- ZnAl2Te4 (space group I-4): DFT-r2SCAN (remark: signs depend on the cell's orientation) SHG tensor component d14 40.1 pm/V, SHG tensor component d31 -4.95 pm/V
- Ir3Si2 (space group Pnma): DFT-r2SCAN mean atomic volume 14.7 A^3/atom
- K2NaScBr6 (space group P21/c): DFT-HSE06 computed band gap 4.78 eV
- RbH2I3O9 (space group P1), rubidium vacancy (V_{Rb}), 1a site at x = 0, y = 0, z = 0, in equilibrium with the competing phases the host would decompose into: r2SCAN with HSE06 band edges (remark: further charges may be stable) defect formation enthalpy with the Fermi energy at midgap 0.06 eV
- MgCdSi2P4 (space group I-4), magnesium vacancy (V_{Mg}): DFT-HSE06 (remark: further charges may be stable) (4+/3+) level relative to the valence band maximum 0.35 eV, (4+/3+) level's depth below the conduction band minimum 1.76 eV, (3+/0) level relative to the valence band maximum 0.46 eV, (3+/0) level's depth below the conduction band minimum 1.65 eV, (0/1−) level relative to the valence band maximum 0.60 eV, (0/1−) level's depth below the conduction band minimum 1.51 eV
- Mg2Nb2VO8 (space group C2/c): DFT-r2SCAN ρ 4.76 g/cm3, signed distance to the hull of all other phases (positive above) 24 meV per atom, cohesive energy E_c 6.24 eV per atom
- orthorhombic indium monosulfide (space group Pnnm): DFT-HSE06 computed lowest direct bandgap 2.344 eV [experimental value: smallest direct gap = 2.58 eV (orthorhombic, single crystal, 10 K, optical absorption)]
- LiAl2 (space group P63/mmc): anisotropic Eliashberg theory in r2SCAN Tc within anisotropic Migdal-Eliashberg theory at the r2SCAN level 0.9 K
- MnFe2PtNi2 (space group P4mm): PBEsol+DMFT maximum long-time d-shell magnetic moment in the paramagnetic phase 3.369 μB, largest instantaneous d-shell magnetic moment 3.566 μB
- HgPb2I2Cl2 (space group Cm): HISS computed band gap 2.57 eV
- Cr2Co21B6 (space group Fm-3m): DFT-r2SCAN magnetic moment 0.82 μB/atom
- InGa2AlO6 (space group C2/c): DFT-r2SCAN Froehlich coupling parameter of the electron polaron 1.33, polaronic binding energy of a conduction electron 98 meV, electron polaron mass 0.37 m0, Fröhlich polaron coupling constant for holes 4.46, binding energy of the hole polaron 350 meV, average LO phonon energy 72 meV